Calculated properties

orthorhombic Cu2AsS3 [Cmc2_1, orthorhombic]
functional: HSE06
theoretical band gap: 0.00 eV

Sr2BiF8 [Immm]
functional: r2SCAN
electrons per atom (filled shells, Bi 6s): 1.5
band centre from the Fermi level (filled shells, Bi 6s): -8.26 eV
electrons per atom (filled shells, Bi 6p): 0.9
band centre from the Fermi level (filled shells, Bi 6p): -5.08 eV
electrons per atom (filled shells, F 2p): 5.7
band centre from the Fermi level (filled shells, F 2p): -2.87 eV

Nb3MoO8 [Cm]
functional: r2SCAN+U
net moment: 0.00 μB per atom

rhombohedral HfZr3Ru4 [R-3m, rhombohedral]
functional: r2SCAN
interband ε2 (3 eV): 19
interband ε2 (5 eV): 14

monoclinic ZrO2, silicon–vacancy complex (Si_Zr–V_O)
functional: r2SCAN
remark: some electrons of Si_Zr(-2) may be the host's own
binding energy (positive if they attract) (Si_Zr(-2) + v_O(0) → Si_Zr–v_O(-2)): 0.92 eV

tetragonal Cs2RbHfOF5 [I4mm, tetragonal]
functional: r2SCAN
hole mass (in the ab plane): 4.2 m_e
hole mass (along c): 50 m_e

trigonal Zn2SeS [P3m1, trigonal]
functional: r2SCAN
percent change of axes for 1 percent of volume (a): 0.35
percent change of axes for 1 percent of volume (c): 0.30

ZrOS [P213], at 300 K
functional: r2SCAN
frequency below which heat is carried in 100 nm grains (50%): 95 cm-1
frequency below which heat is carried in 100 nm grains (90%): 223 cm-1

orthorhombic CsErZnSe3 [Cmcm, orthorhombic], zinc antisite on the erbium site (Zn_Er)
functional: r2SCAN+rVV10 with HSE06 band edges
remark: 4f levels left out
transition level above valence band (0/-1): 0.84 eV
transition level below conduction band (0/-1): 2.21 eV

Fm-3m TiN(100) on Fm-3m KCl(100)
functional: r2SCAN+rVV10
remark: this method failed a lab check: work of separation
work of separation: 0.335 J/m²

monoclinic TlNpBr5 [C2/c, monoclinic]
functional: r2SCAN+rVV10
volume: 34.4 Å³ per atom

tetragonal AlSbO4 [I4_1md, tetragonal]
functional: r2SCAN
mean Bader charge (Al): 2.60 e
mean Bader charge (Sb): 3.13 e
mean Bader charge (O): -1.43 e

orthorhombic Ni3V2O8 [Cmce, orthorhombic]
functional: LDA
isotropic shear modulus: 69.6 GPa
isotropic Young's modulus: 183 GPa
isotropic Poisson's ratio: 0.316
elastic constant C11: 261 GPa
elastic constant C12: 123 GPa
elastic constant C13: 116 GPa

ZrHSeCl [R3m]
functional: r2SCAN+rVV10 shifted to the HSE06 gap
onset of direct absorption at 1 per μm: 2.84 eV
theoretical onset above band gap: 0.20 eV
onset of direct absorption at 10 per μm: 2.86 eV
direct absorption at 589 nm: 0.00 per μm
efficiency of an ideal solar cell 0.5 μm thick by direct absorption: 6.0 %

rhombohedral Mn2FeCr3O8 [R-3m, rhombohedral]
functional: r2SCAN+U shifted to the HSE06 gap
refractive index at long wavelengths: 2.16
electronic permittivity: 4.67
refractive index at 589 nm: 2.25
birefringence at long wavelengths: 0.030
birefringence at 589 nm: 0.045
Abbe number: 15

orthorhombic Ba2SiS4 [Ama2, orthorhombic]
functional: r2SCAN+rVV10
bulk modulus: 37 GPa

MnAl2I6Cl2 [C2/m]
functional: r2SCAN+U+rVV10
nearest neighbours (Al–Cl): 2.18 Å
nearest neighbours (Al–I): 2.49 Å
nearest neighbours (Mn–Cl): 2.66 Å

ScPSe3S [P-1], interstitial H
functional: DD-RSH-CAM
transition level above valence band (+1/-1): 1.66 eV
transition level below conduction band (+1/-1): 0.69 eV

rhombohedral AgCN [R3m, rhombohedral]
functional: r2SCAN and r2SCAN+rVV10
highest polar longitudinal frequency: 2221 cm-1

orthorhombic AuGaSe2 [Pna2_1, orthorhombic], (100) face, 10.1 Å film
functional: HSE06
theoretical smallest direct gap: 1.419 eV

orthorhombic MgZrInAl [Pmmm, orthorhombic]
functional: r2SCAN
shear modulus: 63.6 GPa
Young's modulus: 153 GPa
Poisson ratio: 0.20
density: 5.39 g/cm³
hydrostatic bulk modulus: 86.4 GPa
universal anisotropy index: 0.06

MgPSeS2 [C2/m], at 300 K
functional: r2SCAN+rVV10
median speed (heat carriers along the worst direction): 1.8 km/s
median lifetime (heat carriers along the worst direction): 34 ps

tetragonal lanthanum oxytelluride (103) contacted by fcc cobalt(111)
functional: r2SCAN+rVV10 with HSE06 band edges
remark: this method failed a lab check: a barrier's change between two metals on one substrate
electron barrier: 1.24 eV
hole barrier: 1.38 eV

smithsonite (ZnCO3) [R-3c], Cu on Zn's site, in the growth that favours it most
functional: r2SCAN with HSE06 band edges
formation energy with Fermi level at valence band top (charge -1): 3.60 eV

orthorhombic LiGaS2, on the r2SCAN structure
functional: G0W0@r2SCAN
theoretical least direct gap: 4.90 eV
measured: optical gap 4.02 eV (at 80 K, from a Tauc plot of absorption, on a single crystal)

rhombohedral BiInO3 [R3c, rhombohedral]
functional: r2SCAN
net moment: 0.00 μB per atom

SrMg2BiSb [P3m1]
functional: HSE06
theoretical least direct gap: 1.60 eV
theoretical band gap with spin-orbit coupling: 0.84 eV
theoretical least direct gap with spin-orbit coupling: 1.09 eV

W2Ir2PtB5 [Imm2]
functional: r2SCAN
remark: metallic, and in good metals electrons carry most of the heat
bulk over shear modulus: 1.88
longitudinal sound speed: 5.83 km/s
transverse sound speed: 3.25 km/s
mean sound speed: 3.62 km/s
Debye temperature: 488 K
minimum lattice thermal conductivity: 1.4 W/(m K)

hexagonal titanium(0001)/rocksaline MgMoN2(0001)
functional: r2SCAN+rVV10
remark: this method failed a lab check: work of separation
work of separation: 2.03 J/m²

hexagonal SrHgSi [P6_3/mmc, hexagonal], +2.4% uniaxial strain along [0001]
functional: r2SCAN
energy relative to the unstrained cell: 2.968 meV/atom

orthorhombic ZnInAlF6 [Imma, orthorhombic]
functional: r2SCAN
remark: has imaginary modes
electronic permittivity: 2.62
refractive index: 1.62
birefringence: 0.049
reflectance below the gap: 0.056
electronic polarisability: 10.6 Å³ per formula unit
highest polar longitudinal frequency: 688 cm-1

monoclinic SrMoF6 [C2/m, monoclinic]
functional: r2SCAN+U
remark: the magnetic order is undecided
net moment: 0.00 μB per atom